First-principles data

When the (110) ZrTa₂Fe₃ surface (P4/mmm, tetragonal) (8.6 Å thin film) is calculated with r2SCAN meta-GGA, the calculated electronic band gap is 0.0 eV.

We ran HSE06 hybrid DFT on ScAsS₃ (R3̄, rhombohedral) and found that its calculated electronic band gap is 1.4 eV.

We ran HSE06 hybrid DFT on Rh2O3(II)-type gallium sesquioxide ((010) biaxial strain, ε = +1%) and found that its calculated electronic band gap is 4.2 eV. Experiment gives unstrained Ga2O3 (β, monoclinic) a band gap of 4.8 eV (approximate).

When EuMn2Sb2 (P-3m1) is calculated with HSE06 hybrid DFT, the calculated electronic band gap is 0.4 eV.

We ran HSE06 hybrid DFT on Tl3Cu2Br7 (I4/mmm) and found that its calculated electronic band gap is 0.0 eV.

When PbTa₂V₂O₁₁ (R3̄m, rhombohedral) is calculated with GW (G0W0@r²SCAN), the calculated electronic band gap is 4.5 eV. As measured, PbTa2V2O11 (Cm) has a band gap of 2.24 eV (powder, UV-vis diffuse reflectance).

We ran r2SCAN meta-GGA on BaLaTi₂O₆ (P4/mmm, tetragonal) (at 20 GPa) and found that its calculated electronic band gap is 0.0 eV.

When Zr₂TiFe₄As₄ (Pm, monoclinic) is calculated with HSE06 hybrid DFT, the calculated electronic band gap is 0.0 eV.

We ran r2SCAN meta-GGA on La₄CmN₅ (I4, tetragonal) and found that its calculated electronic band gap is 0.4 eV.

When Cu2AuGaS4 (I-42m) is calculated with HSE06 hybrid DFT, the calculated electronic band gap is 0.0 eV.

We ran LAK on BaSr₂SnO (P4/mmm, tetragonal) and found that its calculated electronic band gap is 0.0 eV.

We ran HSE06 hybrid DFT on V6O11 (P-1) and found that its calculated electronic band gap is 1.5 eV.

When CuMnCr₄Se₈ (F4̄3m, cubic) is calculated with HSE06 hybrid DFT, the calculated electronic band gap is 0.0 eV.

When zinc fluorozirconate (ZnZrF₆) (P3̄1c, trigonal) (at the lattice parameters of ZnTiF₆) is calculated with HSE06 hybrid DFT, the calculated electronic band gap is 8.3 eV.

We ran HSE06 hybrid DFT on Sr2PbSnO (P4/mmm) and found that its calculated electronic band gap is 0.0 eV.

We ran HSE06 hybrid DFT on RbBeInCl4 (P21/m) and found that its calculated electronic band gap is 4.7 eV.

When Zr₂Ni₃ (Cmce, orthorhombic) is calculated with OFR2, the calculated electronic band gap is 0.0 eV.